Calculated properties

DFT-PBEsol run on TaWTi2 (space group F-43m), on the lattice of TaWMo2 finished: lowest zone-centre optic mode frequency (negative when imaginary) = 125.2 cm⁻¹
PET-MAD-S 1.6 (machine-learned potential) run on HfMoTi₂N₄ (space group I4̄m2, no. 119) finished: lowest zone-centre optic mode frequency (negative when imaginary) = -209.4 cm⁻¹
GW (G0W0@PBE) run on HfNiGe (space group F4̄3m, no. 216) finished: calculated band gap = 1.18 eV
PBE0@PBE run on ordered Cd₀.₅Mg₀.₅S (space group P3m1, no. 156) finished: calculated band gap = 3.70 eV
DFT-r2SCAN run on LiCrPBr (space group P3m1, no. 156), (112̄0) surface plane, 7.0 Å thick finished: calculated band gap = 0.39 eV
DFT-r2SCAN run on IrSi (space group P213) finished: calculated density = 13.81 g cm⁻³, formation energy with respect to competing phases = 131 meV per atom, cohesive energy of the solid = 6.50 eV atom⁻¹, DOS at the Fermi level = 0.07 per eV per atom [measured: IrSi (Pnma): density 13.1 g/cm³]
DFT-HSE06 run on MnFe2S4 (space group Pc) finished: net spin moment = 0.00 μ_B/atom
DFT-r2SCAN run on RbLaMo₂O₈ (space group I4̄, no. 82) finished: self-trapping energy of the electron polaron = 0.88 eV, depth of the electron polaron state below the conduction band minimum = 2.00 eV, E_CBM − E_level for an electron self-trapped on molybdenum = 2.00 eV
DFT (LDA) run on cubic perovskite rubidium cadmium fluoride (remark: without LO-TO splitting) finished: highest phonon wavenumber at q = 0 (without LO–TO splitting) = 463 cm⁻¹
DFT (LDA) run on xenotime YPO4 (space group I41/amd) finished: V/N = 11.5 A^3/atom [measured: volume 11.94 Å³/atom (diffraction)]
DFT-PBEsol run on lithium bifluoride (space group I4/mcm, no. 140) finished: lowest zone-centre optic mode frequency (negative when imaginary) = -101.1 cm⁻¹
DFT-PBEsol run on Y₃GaP₄ (space group Pm3̄m, no. 221) (remark: without LO-TO splitting) finished: highest phonon wavenumber at q = 0 (without LO–TO splitting) = 304 cm⁻¹